DFT results

Formula & Space group & Case & Functional & Remark & Result & measured \\
\hline
tetragonal Pd$_7$InBi$_2$ & I4/mmm, no. 139 & - & r²SCAN & - & quadrupole coupling size (Bi) 290 MHz; highest NQR line (Bi) 48.4 MHz & - \\
MgPd2Cu & I4/mmm & - & r²SCAN & metallic, and in good metals electrons carry most of the heat & bulk over shear modulus 2.76; longitudinal sound speed 4.80 km/s; transverse sound speed 2.37 km/s; mean sound speed 2.66 km/s; Debye temperature 328 K; minimum lattice thermal conductivity 0.91 W/(m K) & - \\
argutite (GeO$_2$) & - & shear strain of +1.5% between the [001] and [110] directions & HSE & without LO-TO splitting & highest zone-center phonon frequency 867 cm-1 & unstrained GeO2 (rutile-type, P42/mnm): highest zone-centre phonon 873 cm⁻¹ (300 K, micro-Raman spectroscopy) \\
monoclinic Na$_4$MgGe$_2$Se$_6$ & C2, no. 5 & - & HSE & - & calculated least direct gap 2.87 eV; calculated band gap with spin-orbit coupling 2.80 eV & band gap 2.53 eV (UV-vis-NIR diffuse reflectance) \\
tetragonal Pt$_2$AuCu$_5$ & I4/mmm, no. 139 & neutral antisite platinum on the copper sublattice (next to 2 Au, 6 Cu and 4 Pt), simulation box of 32 atoms & r²SCAN & - & density of states within about 0.4 eV of the Fermi level 0.424 states/eV per atom & - \\
cubic Cu$_3$B$_7$O$_{13}$Br & F-43c, no. 219 & - & r2SCAN+U & - & quadrupole coupling size (Br) 0.040 MHz; highest NQR line (Br) 0.020 MHz & - \\
tetragonal ScZrPd & P4mm, no. 99 & - & r²SCAN & - & elastic constant (C11) 164 GPa; elastic constant (C12) 63.2 GPa; elastic constant (C13) 88.8 GPa; elastic constant (C33) 114 GPa; elastic constant (C44) 52.0 GPa; elastic constant (C66) 35.9 GPa & - \\
monoclinic Co$_3$AsO$_8$ & C2/m, no. 12 & - & r2SCAN+U & - & elastic constant (C46) 24.2 GPa & - \\